| compound | symmetry | case | theory | remark | theoretical bandgap [eV] | experiment |
|---|---|---|---|---|---|---|
| C4H5NO4S | P-1, #2 | (100) in-plane biaxial strain of +2%, no out-of-plane cell relaxation | HISS | - | 5.5 | - |
| LiRuF6 | R-3, #148 | - | HSE06 hybrid DFT | - | 3.6 | - |
| CoAl8 | I4/mmm, #139 | - | DFT-LDA | - | 0.0 | - |
| La2ScGaO6 | C2/m, #12 | at the lattice parameters of La2ScAlO6 | PBEsol0 | - | 6.3 | - |
| wurtzite ZnS | - | - | DD-r2SCANH with spin-orbit coupling | - | 4.0 | band gap = 3.91 eV (2H, 2 K, gap at Gamma) |
| Fe2P2O7 | P21/c, #14 | - | HSE06 hybrid DFT | - | 4.0 | - |
| PtAu3 | C2/m | - | N12 | - | 0.0 | - |
| GeSe | R-3m, #166 | - | HSE06 hybrid DFT | - | 0.1 | GeSe (Pnma): band gap = 1.0 eV (single crystal, optical absorption) |
| Zr2Pt2GePb | R3m | - | DFT (PBEsol) | - | 0.9 | - |
| Ca2GaO3Br | P4/nmm, #129 | under 9 GPa pressure | ωB97X | - | 10.2 | - |
| YSbS3 | P21/m | (010) surface, 8.1 Å film | HISS | - | 2.6 | - |
| Ti2CoIrAs2 | Pm, #6 | - | r2SCAN meta-GGA | - | 1.1 | - |
| MgCu2SnSe2S2 | P2, #3 | 1/1 superlattice | DFT-LDA | - | 0.0 | - |
| Tl2GeF4 | Fmm2, #42 | - | HSE06 hybrid DFT | - | 3.5 | - |
| AgZnRhF6 | P-31c, #163 | - | HSE06 hybrid DFT | - | 3.9 | - |
| akimotoite (MgSiO3) | R-3 | - | HSE06 hybrid DFT | - | 8.1 | MgSiO3 (enstatite, Pbca): band gap = 8.8 eV (300 K, normal-incidence specular reflectance) |
| CoNiSi | Pnma, #62 | - | HISS | - | 0.0 | - |
| Y2Pt2In | P4/mbm | - | r2SCAN meta-GGA | - | 0.0 | - |
| SiS2 | P21/c, #14 | - | HSE06 hybrid DFT | - | 4.1 | - |
| Ga2S2Se | I41md, #109 | - | r2SCAN+D4 | - | 2.9 | - |
| C12Cl8N4S2 | C2/m, #12 | - | HISS+SOC | - | 1.4 | - |
| Ca2CuAg | P21/m, #11 | - | r2SCAN meta-GGA | - | 0.0 | - |
| MnFe8Pt3 | Pmmm, #47 | - | WC | not the ground state | 0.0 | - |
| C13H22O3 | P21, #4 | - | HSE06 hybrid DFT | - | 6.4 | - |
| TlCaVS4 | P21/m, #11 | - | HSE06 hybrid DFT | - | 2.3 | - |
| Ti3RuCoCu | P4mm, #99 | - | WC | - | 0.0 | - |
| ZrSeS4 | P2/m, #10 | - | rev-vdW-DF2 | - | 0.9 | - |
| TiWCo6 | Fm-3m, #225 | - | WC | - | 0.0 | - |
| HgGaF6 | P-1 | - | r2SCAN meta-GGA | - | 0.6 | - |
| Ba2EuPuO6 | P21/c, #14 | - | r2SCAN+U | - | 0.6 | - |
| Sc2Ga3AlN6 | Cmmm, #65 | - | DFT (PBEsol) | - | 0.4 | - |
| K3Ag2Zr4F23 | P21/c | - | HSE06 hybrid DFT | - | 3.1 | - |